First-principles data

DFT-HSE06 predicts that CdZnO2 (space group P3m1) has a calculated energy band gap of 1.5 eV.
DFT-HSE06 predicts that Sr3Al2O6 (space group I4/mmm) has a calculated energy band gap of 3.7 eV. When Sr3Al2O6 (Pa-3) is measured, the band gap is 6.3 eV.
DFT-r2SCAN predicts that Al1 B1 N2 (space group R3m, rhombohedral) (under 1.5 GPa pressure) has a calculated energy band gap of 3.8 eV.
DFT-r2SCAN predicts that dititanium carbide (space group P42/mnm, tetragonal) has a calculated energy band gap of 0.0 eV.
DFT-HSE06 gives fluorite-type lutetium dihydride (space group Fm-3m, cubic) (+4.5% [001]/[110] shear strain) a calculated energy band gap of 0.0 eV. Experimentally, unstrained LuH2 (Fm-3m) has a band gap of 0 eV (a metal, no gap).
HSEsol gives ordered LiMg0.5Cd0.5As (space group P-4m2, tetragonal) a calculated energy band gap of 1.6 eV.
DFT-r2SCAN gives Ge2 Hf1 La1 Ni2 (space group P-3m1, trigonal) a calculated energy band gap of 0.0 eV.
DFT-PBEsol gives Ge1 Li2 S4 Sr1 (space group I-42m, tetragonal) a calculated energy band gap of 2.0 eV. Measurements on it find a band gap of 3.75 eV (tetragonal).
DFT-HSE06 predicts that Bi2 Li4 O5 (space group P-1, triclinic) has a calculated energy band gap of 3.5 eV.
CAM-B3LYP gives ordered In0.4Al0.6P0.2As0.8 (space group I-4m2, tetragonal) (under 4 GPa pressure) a calculated energy band gap of 4.6 eV.
AM05 gives Pd1 Ru1 Si1 (space group P4/nmm, tetragonal) a calculated energy band gap of 0.0 eV.
DFT-HSE06 predicts that C15H15Hf (space group P63/m) has a calculated energy band gap of 2.0 eV.